Compound & Symmetry & System & Theory & Result & expt. \\
\hline
ZnSnSbP & Cc & at 300 K & r2SCAN+rVV10 & a-axis lattice thermal conductivity 13 W m⁻¹ K⁻¹; κ$_{lat}$ (b axis) 13 W m⁻¹ K⁻¹; κ$_{lat}$ (c axis) 14 W m⁻¹ K⁻¹ & - \\
PbC2O4 & P-1 & - & r2SCAN+rVV10 & E$_{form}$ -1.32 eV/atom & formation enthalpy = -851.4 kJ/mol, or -1.261 eV/atom (298 K) \\
ordered RhTeBr$_{0.5}$Cl$_{0.5}$ & Cm & - & r2SCAN+rVV10 shifted to the HSE06 gap & calculated absorption threshold measured from the band-gap energy 0.21 eV; absorption threshold for vertical transitions at α = 10 μm⁻¹ 2.10 eV; direct contribution to the absorption coefficient at 589 nm 10 per μm; ideal PCE at 0.5 μm absorber thickness (direct transitions only) 26.4 % & - \\
NaZn2(HPO4)(PO4) & P-1 & - & r2SCAN & volume per atom 12.8 Å^3/atom & volume = 12.90 Å³/atom (297 K, diffraction) \\